{"formula": "Cs2AgSbCl6 (Fm-3m, Z = 4, powder X-ray diffraction)", "source": "measured", "cell volume [Å³]": 1230}
{"formula": "LiBH12N4 (Pca21, Z = 4, 298 K, diffraction)", "source": "measured", "cell volume [Å³]": 598.4}
{"formula": "Rb3FeF6 (cubic, Fm-3m, 40 atoms per cell)", "source": "measured", "cell volume [Å³]": 700.2}
{"formula": "SrDy2Al2O7 (alloy, I4/mmm, Z = 2, X-ray Rietveld refinement)", "source": "measured", "cell volume [Å³]": 268.6}
{"formula": "CsU2O4F5 (Cmcm, Z = 8, 293 K, diffraction)", "source": "measured", "cell volume [Å³]": 1782}
{"formula": "EuTe (Fm-3m, 8 atoms per cell)", "source": "measured", "cell volume [Å³]": 288.8}
{"formula": "ZrPo (P63/mmc, Z = 2)", "source": "measured", "cell volume [Å³]": 97.2}
{"formula": "GdB6 (CaB6 type, Pm-3m, Z = 1)", "source": "measured", "cell volume [Å³]": 69.68}
{"formula": "ZnGa2Te4 (defect chalcopyrite, I-4, Z = 2, 298 K, structure type marked uncertain)", "source": "measured", "cell volume [Å³]": 418.4}
{"formula": "Cd3Ce (probably Fe3Al type (D0_3), Fm-3m, 16 atoms per cell, originally reported as B32 structure)", "source": "measured", "cell volume [Å³]": 377.6}
{"formula": "Yb4As3 (R3c, hexagonal axes, 42 atoms per cell, diffraction)", "source": "measured", "cell volume [Å³]": 1028}
{"formula": "ZnH2O2 (P212121, 20 atoms per cell, 50 K, diffraction)", "source": "measured", "cell volume [Å³]": 213.1}
{"formula": "ZrRu2 (P63/mmc, Z = 4, diffraction)", "source": "measured", "cell volume [Å³]": 194.8}
{"formula": "C14H20N2NiO8S2 (P-1, Z = 1, 296 K, diffraction)", "source": "measured", "cell volume [Å³]": 456.7}
{"formula": "RuO2 (P42/mnm, 6 atoms per cell, powder)", "source": "measured", "cell volume [Å³]": 62.78}
{"formula": "Sr (Fm-3m, 4 atoms per cell, 293 K)", "source": "measured", "cell volume [Å³]": 225.5}
{"formula": "PuBrO (P4/nmm, 6 atoms per cell, diffraction)", "source": "measured", "cell volume [Å³]": 122.5}
{"formula": "Rb2PdCl4 (P4/mmm, Z = 1, quoted from Marchée and van Rosmalen)", "source": "measured", "cell volume [Å³]": 226.7}
{"formula": "HoPt3 (Pm-3m, 4 atoms per cell, diffraction)", "source": "measured", "cell volume [Å³]": 66.82}
{"formula": "SrN6 (Fddd, 56 atoms per cell, single crystal, single-crystal X-ray diffraction)", "source": "measured", "cell volume [Å³]": 835.7}
{"formula": "KTmSe2 (R-3m, hexagonal axes, 12 atoms per cell, 295 K, powder XRD)", "source": "measured", "cell volume [Å³]": 336.9}
{"formula": "Ba3NbFe3Si2O14 (langasite, P321, Z = 1, 300 K, x-ray powder diffraction)", "source": "measured", "cell volume [Å³]": 329.3}
{"formula": "YNi2 (Fd-3m, Z = 8, diffraction)", "source": "measured", "cell volume [Å³]": 360.9}
{"formula": "H2C3SN3F3 (P21/c, Z = 4, 120 K, diffraction)", "source": "measured", "cell volume [Å³]": 610.2}
{"formula": "BH8CN (Pnma, 44 atoms per cell, 150 K, diffraction)", "source": "measured", "cell volume [Å³]": 359.2}
{"formula": "TiAl3 (metastable L1_2, AuCu3 type, Pm-3m, 4 atoms per cell, made by mechanical alloying)", "source": "measured", "cell volume [Å³]": 64.05}
{"formula": "NaAl11O17 (diaoyudaoite, P63/mmc, 58 atoms per cell, single crystal, single-crystal X-ray diffraction)", "source": "measured", "cell volume [Å³]": 618.3}
{"formula": "CsSb (P212121, 16 atoms per cell)", "source": "measured", "cell volume [Å³]": 738.6}
{"formula": "Sr2RhO4 (K2NiF4 type, I4/mmm, Z = 2, sample not phase-pure, X-ray diffraction)", "source": "measured", "cell volume [Å³]": 191.2}
{"formula": "MnSnB2O6 (R-3, hexagonal axes, Z = 3, diffraction)", "source": "measured", "cell volume [Å³]": 304.5}
{"formula": "C3H7O2N (P212121, 52 atoms per cell, 286 K, diffraction)", "source": "measured", "cell volume [Å³]": 462.5}
{"formula": "Mn (α, complex cubic, I-43m, 58 atoms per cell, 298 K)", "source": "measured", "cell volume [Å³]": 707.8}